Computed values

At the LDA level, a neutral Ge-on-Si antisite (site 5 of 14) in GeSi7 in P1 (calculated in a cell of 32 atoms) shows a theoretical maximum gap around the Fermi energy of 0.434 eV and a theoretical HOMO-LUMO gap of 0.434 eV.

At the r2SCAN+U+rVV10 level, C10H16CoO10 in P-1 shows a formation energy relative to the convex hull of 147 meV per atom and a density of 1.89 g/cc.

According to PBEsol, La2Au2CuPt3 in Cm ((001) biaxial strain, ε = -1.2%) has an energy difference ΔE with respect to the unstrained lattice of 2.678 meV per atom and an average in-plane stress (σxx + σyy)/2 (tensile > 0) of -1.741 GPa.

At the r2SCAN+rVV10 level, Ba3OS2 in P-3m1 shows a nearest-neighbour bond length d(Ba–O) of 2.87 Å and a nearest-neighbour bond length d(Ba–S) of 3.14 Å.

According to r2SCAN+rVV10, cubic TbHg(110) on top of monoclinic YNbO4(010) (remark: this method failed a lab check: work of separation) has a work of separation (WoS) of 1.19 J/m².

At the r2SCAN level, SrNi2Zn2 in Fddd shows a Vzz(Sr) of -5.22 ×10²¹ V/m², a Sr quadrupolar asymmetry parameter ηQ of 0.90, a magnitude of e²qQ/h at the Sr site of 38.5 MHz, a highest nuclear quadrupole resonance frequency of strontium of 5.97 MHz, a Vzz(Ni) of 2.72 ×10²¹ V/m² and a Ni quadrupolar asymmetry parameter ηQ of 0.68.

According to Meep, on r2SCAN+rVV10 with the gap of HSE06, CuPt-ordered GaAlAs2 has a wire-grid polarisation extinction ratio for 365 nm light of 20.1 dB and a 365 nm transmittance as a wire-grid polarizer of 68 %.

At the HSE06 level, BaNb2O6 in Fd-3m shows a theoretical minimum vertical gap between the valence and conduction bands of 4.77 eV. In experiments on BaNb2O6 (C2221), the band gap is 3.84 eV (powder, diffuse reflectance).

At the r2SCAN level, Zr7Ta8WC16 in P-1 shows a formation energy of -0.81 eV/atom.

At the r2SCAN level, Co3GaN in Pm-3m shows a saturation magnetization of 0.73 T and a spin polarization P at the Fermi energy of -48 %.

At the HISS level, FeS in P4/nmm (uniaxially strained by -2% along [100]) shows a near-Fermi-level density of states (DOS, window half-width ≈ 0.2 eV) of 0.302 states/eV per atom and an average Fermi velocity of 4.826 10⁵ m/s.

At the r2SCAN level, Y2NiRh3As4 in P-4m2 shows an average QTAIM charge of Y of 1.78 e, an average QTAIM charge of Ni of -0.03 e, an average QTAIM charge of Rh of -0.66 e and an average QTAIM charge of As of -0.39 e.

At the PBEsol level, HfPd3 in Pm-3m shows an electrical resistivity at 300 K of 13.0 uOhm cm.

According to r2SCAN+SOC, SrCoAuP in P4/nmm has a local orbital moment on Co for spin quantisation along the c axis of 0.008 μ_B.

According to r2SCAN+rVV10, C18H16N2O6 in P-1 has a nearest-neighbour bond length d(H–O) of 1.00 Å, a nearest-neighbour bond length d(C–H) of 1.08 Å, a nearest-neighbour bond length d(C–O) of 1.24 Å, a nearest-neighbour bond length d(C–N) of 1.33 Å and a smallest carbon–carbon separation d_min of 1.38 Å.

According to sX-LDA, chalcopyrite MgSiAs2 in I-42d (-2% biaxial strain in the (110) plane) has a theoretical minimum vertical band gap of 1.378 eV. Experimentally, unstrained MgSiAs2 (I-42d) has a band gap of 1.83 eV.